DFT results

At the GGA-PBEsol level, Ba3In2P4 (C2/c, No. 15) shows a volume of 29 Å³/atom.

At the PET-MAD-S 1.6 (machine-learned potential) level, Pb3Ge2Si (Imm2) shows a volume of 31 Å³/atom.

At the PET-OMat-S (machine-learned potential) level, AsGaInP (P-4m2, No. 115) shows a volume of 25 Å³/atom.

According to r2SCAN, at 300 K with vibrations, LiLuF4 (I41/a) has a volume of 12 Å³/atom.

According to r²SCAN, Al3Os2 (I4/mmm, No. 139) has a volume of 14 Å³/atom.

At the r²SCAN level, As2Ni3Zn (P6/mmm, No. 191) shows a volume of 14 Å³/atom.

According to r²SCAN, AgAl4CoRh2 (R-3m, No. 166) has a volume of 13 Å³/atom.

At the MS2 level, D024 Pd3Ti (P63/mmc, No. 194) shows a volume of 15 Å³/atom. When Pd3Ti (Pm-3m) is measured, the volume is 13.94 Å³/atom (diffraction).

According to PBEsol+D3(BJ), In2Se4Zn (P-42m, No. 111) has a volume of 25 Å³/atom. Measurements on In2Se4Zn (I-4) find a volume of 26.60 Å³/atom (diffraction).

At the r²SCAN level, Au2MgS4Sn (P2, No. 3) shows a volume of 24 Å³/atom.

At the r2SCAN+U level, Na2USnCl8 (P2/m) shows a volume of 29 Å³/atom.

According to r2SCAN+D3(BJ)-ATM, Ag2AuF6K3 (C2/m, No. 12) has a volume of 20 Å³/atom.

At the r²SCAN level, MgCdO2 (R-3m) shows a volume of 11 Å³/atom.

According to PET-OMat-S (machine-learned potential), IrNi (Pmmn, No. 59) has a volume of 13 Å³/atom.

At the PET-OMAD-S (machine-learned potential) level, HgInGa4Se8 (P-42m) shows a volume of 25 Å³/atom.

According to GGA-PBEsol, AsAuCa (P-6m2, No. 187) has a volume of 22 Å³/atom.

According to HSE, Pd3TiO5 (P2/m) has a volume of 12 Å³/atom.

According to r2SCAN+rVV10, BrF2In (Cmcm, No. 63) has a volume of 22 Å³/atom.

According to r2SCAN+U, O17Si4V6 (P1, No. 1) has a volume of 12 Å³/atom.

At the optPBE-vdW level, Au4PbSb4Sn (C2/m, No. 12) shows a volume of 26 Å³/atom.

At the r2SCAN+rVV10 level, O7RuSi2 (P1, No. 1) shows a volume of 13 Å³/atom.

At the r2SCAN+rVV10 level, Cr2ScTe4 (C2/m, No. 12) shows a volume of 26 Å³/atom.

At the r²SCAN level, Pd6Au5Zn (Cmmm) shows a volume of 16 Å³/atom.

At the PET-MAD-S 1.6+D3(BJ) (machine-learned potential) level, AgAlHg2Te4 (I-42m, No. 121) (at 1.5 GPa) shows a volume of 31 Å³/atom.

According to r2SCAN+rVV10, ClCuLaP (R-3m, No. 166) has a volume of 23 Å³/atom.

At the r2SCAN+rVV10 level, EuGeLi2S4 (I-42m, No. 121) shows a volume of 20 Å³/atom.

According to r2SCAN+rVV10, AtBrGa (P1, No. 1) has a volume of 39 Å³/atom.

According to HSE, GeH2La2 (I4/mmm, No. 139) has a volume of 19 Å³/atom.

According to r2SCAN+rVV10, Br6GaHfRb (P-31c, No. 163) has a volume of 36 Å³/atom.

According to r²SCAN, Ag2Ga2Mg2Sr (R-3m, No. 166) has a volume of 22 Å³/atom.

According to r²SCAN, MnNiP4 (P2/m, No. 10) has a volume of 13 Å³/atom.

At the r²SCAN level, Ta2O5 (Pmmn) (+1.5% biaxial strain in the (001) plane) shows a volume of 14 Å³/atom. Experimentally, unstrained Ta2O5 (Pmmm) has a volume of 12.73 Å³/atom (diffraction).